Calculated properties

Q: What does r2SCAN with HSE06 band edges give for Pb_Bi in orthorhombic Ca2BiO2(AsO4) (space group Cmc21)?
A: The transition level ε(0/1-) measured from the VBM is 1.70 eV and the transition level ε(0/1-) measured down from the CBM is 2.83 eV.

Measurements on CaVO3 (Pm-3m) find a = 3.76 Å (cubic perovskite). Measurements on CaVO3 (perovskite type, Pnma) find a density of 4.291 g/cm³ (X-ray cell volume).
Q: What does PBEsol give for cubic CaVO3?
A: The crystallographic density Dx is 4.314 g cm⁻³, the mean nearest-neighbor separation is 2.040 Å, the unit cell dimension a is 3.768 Å and the Ca-site bond length averaged over the 12 nearest neighbours is 2.665 Å.

Task: estimate the r2SCAN+rVV10 with HSE06 band edges result for P on S's site in Cu2MoS4 (space group P-42m).
Answer: zero-phonon line for hole capture in charge state -1 1.19 eV, relaxation energy for hole capture in charge state -1 0.09 eV, luminescence band maximum for radiative capture of a hole by the defect with charge -1 1.11 eV and emission bandwidth at 300 K for hole capture by a center of charge -1 0.16 eV

Q: What does RPA+ on r2SCAN's orbitals give for interstitial hydrogen (H_i) diffusion in β-Ga2O3 (q = +1) (remark: this method missed its lab check)?
A: The energy barrier to migration along [0 1 0] is 0.36 eV.

Q: What does r2SCAN+rVV10 give for C2/m NbAs2(10-1) on an I4/mmm La2BiO2(103) substrate?
A: The work of separation is 0.84 J/m^2, the d_min (film–substrate) is 1.92 Å and the Φ(film) − Φ(substrate) is 1.51 eV.

Task: estimate the r2SCAN result for Y5Zr4Co4 (space group I4/m).
Answer: B0 72 GPa

Task: estimate the r2SCAN result for monoclinic GaZrF5 (space group C2/c).
Answer: Ga 4s electron count per atom (filled states) 1.8, centre of gravity of the occupied Ga 4s states with respect to the top of the valence band -1.27 eV, Ga 4p electron count per atom (filled states) 0.5, centre of gravity of the occupied Ga 4p states with respect to the top of the valence band -3.64 eV, Zr 4d electron count per atom (filled states) 1.5 and centre of gravity of the occupied Zr 4d states with respect to the top of the valence band -5.45 eV

Task: estimate the r2SCAN+rVV10 result for cubic ZnPo (space group F-43m).
Answer: Zn 3d electron count per atom (filled states) 10, centre of gravity of the occupied Zn 3d states with respect to the top of the valence band -7.12 eV, Po 6p electron count per atom (filled states) 5.0 and centre of gravity of the occupied Po 6p states with respect to the top of the valence band -2.45 eV

Measurements on Mg0.5Zn0.5O (alloy) find a band gap of 4.5 eV (film).
Task: estimate the PBEsol result for rhombohedral MgZnO2 (space group R3m) (P = 2.5 GPa).
Answer: calculated VBM–CBM gap 1.64 eV

Task: estimate the r2SCAN result for rhombohedral Sr2Pd3Ag (space group R-3m).
Answer: Drude plasma frequency 4.0 eV, vF,rms 0.58 ×10⁶ m/s, D(EF) including both spins 0.37 per eV per atom, electron-phonon coupling strength 0.16, λtr 0.17 and phonon energy ħω where cumulative λtr(ω) reaches λtr/2 10 meV

Task: estimate the r2SCAN result for tetragonal Ni12SnSb3 (space group P4/mmm).
Answer: ρλ figure of merit along the worst transport axis 19.8 ×10⁻¹⁶ Ω m²

In the lab, BP (F-43m) shows a thermal conductivity of 490 W/(m K) and a thermal conductivity of 350 W/(m K) (300 K).
Q: What does PET-OMat-S (machine-learned potential) give for rhombohedral BP (space group R-3m)?
A: The directionally averaged lattice thermal conductivity κL at 300 K is 352.8 W/m·K, the lattice thermal conductivity perpendicular to the c axis at 300 K is 377.0 W/m·K, the c-axis κ_lat at 300 K is 304.4 W/m·K and the mean phonon thermal conductivity κph at 300 K, excluding phonon-isotope scattering is 386.2 W/m·K.

Task: estimate the HSE06 result for the (F_O–W_In) defect complex in monoclinic InGaZnO4 (space group P2/m) (chemically ordered alloy) (remark: F_O–W_In(+4) may not be converged; W_In(+3) may not be converged).
Answer: pair binding energy (positive means attraction) for p-type limit, EF = Ev -0.92 eV and pair binding energy (positive means attraction) for EF = Ev + Eg/2 -0.92 eV

Q: What does HSE06 give for monoclinic C2H9GaN2 (space group Cc)?
A: The calculated VBM–CBM gap is 5.29 eV.

Q: What does HSE06+SOC give for ZnPt3O6 (space group Cmmm)?
A: The thermopower of the undoped material at 600 K assuming DOS-proportional scattering is -338 μV K⁻¹ and the thermopower of the undoped material at 900 K assuming DOS-proportional scattering is 218 μV K⁻¹.

Experimentally, unstrained NpSn3 (Pm-3m) has a band gap of 0 eV (a metal, no gap).
Task: estimate the HSE06 result for NpSn3 (space group P4/mmm) (+1% biaxial strain in the (100) plane).
Answer: calculated VBM–CBM gap 0.00 eV